First-principles data

GGA-PBE run on Pr4SbO4I (Cmmm) (remark: 4f moments left out) finished: magnetization M = 0.00 μ_B/atom
r²SCAN+U run on CrO (Cmcm) finished: volume magnetization μ_0M = 0.00 T
r²SCAN run on Cu3Sn (Pm-3m), on the lattice of Pt3Sn finished: N(E) within ~0.2 eV of E_F = 0.317 states/eV per atom, average band velocity magnitude at E_F = 10.67 10⁵ m/s
r²SCAN+rVV10 run on SrCaPt (F-43m) finished: mass density = 5.95 g/cm^3, energy above the convex hull of competing phases = 47 meV per atom, E_coh per atom = 4.12 eV/atom, DOS at E_F = 0.16 per eV per atom
HSE run on mixed-valence perovskite CsAuI3 finished: calculated minimum vertical gap between the valence and conduction bands = 1.08 eV; vs experiment: band gap = 1.31 eV (mixed-valence double perovskite, direct)
r²SCAN+rVV10 run on Li2Mn2OS2 (I4/mmm) finished: mass density = 3.26 g/cm^3, E_coh per atom = 4.19 eV/atom
r²SCAN run on Ag2MgF6 (P2_1/c) finished: mass density = 4.87 g/cm^3, E_coh per atom = 3.52 eV/atom
HSE06@PBE run on wurtzite boron phosphide, at 4 GPa finished: calculated minimum vertical band gap = 3.601 eV; vs experiment: BP (F-43m): smallest direct gap = 4.25 eV (film, photo- and electroreflectance)